Calculated properties

hexagonal MnScO3; r²SCAN; crystallographic density Dx 4.51 g/cc; energy relative to the most stable decomposition products -28 meV/atom; cohesive energy Ec 6.15 eV per atom; vs lab value: density = 4350 kg/m³
orthorhombic molybdic anhydride (#40); r2SCAN+rVV10; crystallographic density Dx 4.83 g/cc; energy relative to the most stable decomposition products 30 meV/atom; cohesive energy Ec 5.70 eV per atom; vs lab value: MoO3 (orthorhombic, Pnma): cohesive energy = 2136 kJ/mol (atomization energy at 0 K); MoO3 (rhombic, Pnma): density = 4.7 g/cm³
Hf2WRe2Os (P4/mmm); r²SCAN; formation energy from the elements -0.4 eV per atom
trigonal PbSiTeO6 (#149); r2SCAN+rVV10, averaged at 300 K; ⟨mh*⟩ 0.69 m_0
cubic CdBe3S4 (cadmium beryllium sulfide) (#215); HSEsol; formation energy from the elements -1.0 eV per atom
tetragonal Cs2HgPdBr6 (cesium mercury palladium bromide) (#139); rev-vdW-DF2; formation energy from the elements -1.0 eV per atom
CaCuN (P4/mmm); r²SCAN; crystallographic density Dx 4.26 g/cc; energy relative to the most stable decomposition products 89 meV/atom; cohesive energy Ec 4.16 eV per atom
LiGe (I41/amd); r²SCAN; cell volume per atom 16 Å3/atom; vs lab value: LiGe (I41/a): volume = 17.23 Å³/atom (293 K, diffraction)